DFT results

tetragonal Nb2TaN4 [P4/mmm, tetragonal] by r2SCAN -> reflectance contrast between polarisations at 633 nm 8 points
trigonal V2NiSe4 [P-3m1, trigonal] by r2SCAN+rVV10 -> cell volume per atom 19 Å³/atom [measured: V2NiSe4 (C2/m): volume = 17.41 Å³/atom (diffraction)]
indium phosphide (110)/antimony selenide (100) by r2SCAN+rVV10 with HSE06 band edges -> valence band lineup (InP measured from Sb2Se3) 0.68 eV, conduction band lineup (InP measured from Sb2Se3) 0.72 eV
tetragonal ZnY2GeN4 [I-4, tetragonal], on the lattice of Sc2ZnGeN4 by HSE06 (remark: without LO-TO splitting) -> highest Γ-point phonon frequency 802 cm-1
tetragonal AgPtW [P4/nmm, tetragonal] by r2SCAN -> min. optical phonon freq. at Γ (imag. as negative) 39.91 cm-1
pyrite-type platinum diarsenide (1 0 0), top layer As, then Pt by r2SCAN -> surface energy 1.2 J/m^2
tetragonal cadmium indium selenide [I-42m, tetragonal] by r2SCAN -> temperature coefficient of the valence band edge at 300 K (fixed lattice) 0.25 meV/K, shift of the valence band top due to zero-point vibrations in a fixed cell 34 meV, valence band edge shift at 300 K (fixed lattice) 92 meV
trigonal MoZr2TiN4 [P3m1, trigonal], on the lattice of TiNb2MoN4 by vdW-DF-cx -> theoretical bandgap 0.0 eV